First-principles data

With r²SCAN, we obtain for Ir6VTi5 (space group Immm) a theoretical bandgap energy of 0.0 eV.

Calculations on Fe2PtNi3 (space group P4/mmm) (-2.4% biaxial strain in the (001) plane) with GGA-PBEsol yield a theoretical bandgap energy of 0.0 eV.

With HSE, we obtain for CoSbSe (space group P213) a theoretical bandgap energy of 1.2 eV.

With HSE, we obtain for MoTa4S10 (space group Cm) a theoretical bandgap energy of 0.0 eV.

With HSE, we obtain for Cu2ZnGeTe4 (space group I-4) a theoretical bandgap energy of 0.6 eV.

Calculations on Al4RuMo (space group Cmmm) with LDA yield a theoretical bandgap energy of 0.0 eV.

With r²SCAN, we obtain for PdSr2H4 (space group Pnma) a theoretical bandgap energy of 2.1 eV.

Calculations on BiTeS (space group C2/m) with HSE yield a theoretical bandgap energy of 0.1 eV.

With HSE12s, we obtain for BiMg3I3 (space group Pm) a theoretical bandgap energy of 1.6 eV.

With r²SCAN, we obtain for AlRhTi2 (space group F-43m) a theoretical bandgap energy of 0.0 eV.

Calculations on Al2InN3 (space group I-4m2) (+1% (001) biaxial strain, out-of-plane dimension fixed) with revPBE0 yield a theoretical bandgap energy of 3.6 eV.

Calculations on In5PdCa6 (space group Immm) with r²SCAN yield a theoretical bandgap energy of 0.0 eV.

With HSE, we obtain for NbTl2Br2I4 (space group I4/mmm) (remark: doubtful: a missing or small moment may come from starting with too little spin, or none) a theoretical bandgap energy of 0.0 eV.

With r²SCAN, we obtain for Zn2Pt3V (space group P4/mmm) a theoretical bandgap energy of 0.0 eV.

Calculations on CaAc2O4 (space group I4/mmm) with r²SCAN yield a theoretical bandgap energy of 3.0 eV.

When unstrained SnO2 (rutile, P42/mnm) is measured, the band gap is 3.8 eV (powder, UV-vis-NIR diffuse reflectance). Calculations on cassiterite (SnO2) (biaxial ε_∥ = +1.5%, (100) plane) with GGA-PBEsol yield a theoretical bandgap energy of 0.7 eV.